{"formula": "Ba2RhIrGe2", "sg": "P-4m2", "xc": "r²SCAN+rVV10", "states at the Fermi level per eV per atom of its element (Ba 5d)": 0.64, "states at the Fermi level per eV per atom of its element (Rh 4d)": 0.23, "states at the Fermi level per eV per atom of its element (Ir 5d)": 0.26, "states at the Fermi level per eV per atom of its element (Ge 4s)": 0.027, "states at the Fermi level per eV per atom of its element (Ge 4p)": 0.19}
{"formula": "Al6 Au3 La2", "sg": "P6̄2m, no. 189", "xc": "DFT (r2SCAN)", "absorption of a small sphere in water (400 to 700 nm) [μm²/μm³]": 14, "absorption of a small sphere in water (700 to 1350 nm) [μm²/μm³]": 6.5}
{"formula": "Li2CuAs", "sg": "P63/mmc", "case": "(10-11) surface, ending in Li over LiCu", "xc": "DFT (r2SCAN)", "tensile surface stress averaged over directions [N/m]": -0.1}
{"formula": "Ag1 Cu1 Sc2 Sr2 Te6", "sg": "Amm2, no. 38", "xc": "WC", "remark": "doubtful: it includes the strain energy of another functional's geometry", "formation energy [eV per atom]": -1.1}
{"formula": "YAsO3", "sg": "R3m", "xc": "DFT (r2SCAN)", "energy above hull [meV/atom]": 77, "cohesive energy [eV/atom]": 5.69, "density [g/cm³]": 4.05}
{"formula": "Cs1 I3 K2", "sg": "Immm, no. 71", "xc": "r²SCAN+rVV10", "hole mass (along a) [m_e]": 2.2, "hole mass (along b) [m_e]": 2.8, "hole mass (along c) [m_e]": 3.0}
{"formula": "MgWO4", "sg": "C2", "experiment": "MgWO4 (monoclinic, P2/c): density = 6.8 g/cm³; MgWO4 (wolframite, monoclinic, P2/c): band gap = 4.06 eV", "xc": "r²SCANh", "theoretical least direct gap [eV]": 4.66, "theoretical band gap with spin-orbit coupling [eV]": 4.17, "density [g/cm³]": 5.97, "energy above competing phases [meV/atom]": 36}
{"formula": "Ba2SnBiP", "sg": "P21/m", "xc": "r²SCAN+rVV10", "permittivity at 633 nm (ε1)": 12, "permittivity at 633 nm (ε2)": 9.6}
{"formula": "Nb3 Ta8 W2", "sg": "P1̄, no. 2", "xc": "DFT (r2SCAN)", "mean Bader basin volume (Ta) [Å³]": 17.4, "mean Bader basin volume (Nb) [Å³]": 17.0, "mean Bader basin volume (W) [Å³]": 19.7}
{"formula": "Sr2Au4SnGe3", "sg": "P-4m2", "xc": "DFT (r2SCAN)", "wavelength (dip in reflectance) [nm]": 570, "reflectance (dip in reflectance) [%]": 44}
{"formula": "monoclinic hafnium oxide", "sg": "P2₁/c, no. 14", "case": "(La_Hf–Si_Hf) defect complex", "xc": "hybrid DFT (HSE06)", "remark": "some electrons of La_Hf–Si_Hf(-3) may be the host's own; some electrons of Si_Hf(-2) may be the host's own", "binding energy (positive if they attract) (La_Hf(-1) + Si_Hf(-2) → La_Hf–Si_Hf(-3)) [eV]": 0.03}
{"formula": "TiSn2O6", "sg": "P42/mnm", "xc": "DFT (r2SCAN)", "elastic constant (C11) [GPa]": 271, "elastic constant (C12) [GPa]": 183, "elastic constant (C13) [GPa]": 158, "elastic constant (C33) [GPa]": 444, "elastic constant (C44) [GPa]": 107, "elastic constant (C66) [GPa]": 214}
{"formula": "ordered AlSb₀.₅P₀.₅", "sg": "I4̄2d, no. 122", "case": "(110) slab", "xc": "DFT (r2SCAN)", "surface energy [J/m²]": 0.8}
{"formula": "C2 Fr2 K1 O6", "sg": "C2/m, no. 12", "xc": "DFT (r2SCAN)", "electrons per atom (filled shells, K 3p)": 6.0, "band centre from the Fermi level (filled shells, K 3p) [eV]": -12.19, "electrons per atom (filled shells, C 2p)": 1.4, "band centre from the Fermi level (filled shells, C 2p) [eV]": -5.95, "electrons per atom (filled shells, O 2p)": 4.8, "band centre from the Fermi level (filled shells, O 2p) [eV]": -3.17}
{"formula": "Cd2 K2 O1 Se2", "sg": "C2/m, no. 12", "xc": "r²SCAN+rVV10", "rms displacement along one axis at 0 K (K) [Å]": 0.065, "rms displacement along one axis at 0 K (Cd) [Å]": 0.044, "rms displacement along one axis at 0 K (O) [Å]": 0.074, "rms displacement along one axis at 0 K (Se) [Å]": 0.047}
{"formula": "copper zinc silicon sulfide", "sg": "Pmn2₁, no. 31", "case": "+4.5% strain along [010], no Poisson relaxation", "xc": "DFT (r2SCAN)", "mean electron effective mass [electron masses]": 0.23}
{"formula": "Sc5Ga3", "sg": "P63/mcm", "experiment": "formation enthalpy = -475 kJ/mol (by high-temperature direct synthesis calorimetry)", "xc": "DFT-PBEsol", "formation energy [eV per atom]": -0.5}
{"formula": "CaPb2O2Br2", "sg": "C2/m", "xc": "r²SCAN+rVV10", "shear modulus [GPa]": 15.3, "Young's modulus [GPa]": 39.1, "Poisson ratio": 0.28, "density [g/cm³]": 6.45, "hydrostatic bulk modulus [GPa]": 26.1, "universal anisotropy index": 2.3}
{"formula": "Ba1 Cu2 P2", "sg": "P4/nmm, no. 129", "xc": "DFT (r2SCAN)", "formation energy [eV per atom]": -0.6}
{"formula": "Eu2 Ir1 Li1 O6", "sg": "P2₁/c, no. 14", "xc": "DFT (r2SCAN)", "states at the Fermi level [per eV per atom]": 0.68}
{"formula": "copper magnesium tin sulfide", "sg": "P4̄2m, no. 111", "xc": "DFT (r2SCAN)", "density [g/cm³]": 4.02, "energy above competing phases [meV/atom]": 23, "cohesive energy [eV/atom]": 3.80}
{"formula": "Al1 Pb2 Zr5", "sg": "I4/mcm, no. 140", "xc": "DFT (r2SCAN)", "bulk modulus [GPa]": 107}
{"formula": "Mn1 Ni2", "sg": "Cm, no. 8", "xc": "DFT (r2SCAN)", "theoretical band gap [eV]": 0.0}
{"formula": "Cu4 La1 Sb3", "sg": "P4/mmm, no. 123", "xc": "DFT (r2SCAN)", "resistivity times mean free path along worst axis [×10⁻¹⁶ Ω m²]": 38.9}